Calculated properties

## Sc₄CuGa [#8]
r2SCAN results
calculated band gap: 0.00 eV

## TaNb₃N₄ [#11], under 3 GPa
LDA results
calculated band gap: 0.00 eV

## Zr₄InGeN₂ [#187], (11-20) slab, film thickness 4.9 Å
HISS results
calculated band gap: 0.00 eV

## 8H-zinc monosulfide, (11-20) biaxial strain, ε = -1.2%
PBEsol results
calculated band gap: 2.13 eV
observed: unstrained ZnS (8H, P63mc): band gap 3.83 eV

## orthorhombic copper germanium selenide, (001) biaxial strain, ε = +1%
r²SCAN+D3(BJ) results
calculated band gap: 0.00 eV
observed: unstrained Cu2GeSe3 (Imm2): band gap 0.8 eV

## Y₃Hf₅N₈ [#166]
r2SCAN results
calculated band gap: 0.00 eV

## Hf₃Sc₅In [#44]
HSE06 results
calculated band gap: 0.00 eV

## InGa₄N₅ [#82]
HSE06 results
calculated band gap: 2.35 eV
observed: InGa4N5 (alloy, P63mc): band gap 2.66 eV (film, 45 nm, band-edge photoluminescence peak)

## CuAlSeS [Pmm2]
r²SCAN+rVV10 results
calculated band gap: 1.56 eV

## boron(III) chloride [#176]
DD-r²SCANH results
calculated band gap: 8.90 eV

## TiSn₂S₄Se₂ [#164]
HISS results
calculated band gap: 1.34 eV

## RbTlInCl₃ [#12]
HSE06 results
calculated band gap: 2.01 eV

## Ba₃MgGe₂ [#72], (010) slab, film thickness 23.0 Å
r2SCAN results
calculated band gap: 0.28 eV

## BiMg2GaO6 [R3], start: HSE06
GW (G₀W₀@HSE06) results
calculated band gap: 3.59 eV

## CsBaZnBr₅ [#15]
r²SCAN+rVV10 results
calculated band gap: 4.38 eV

## CsCNSe [Pnma]
HSE06 results
calculated band gap: 4.82 eV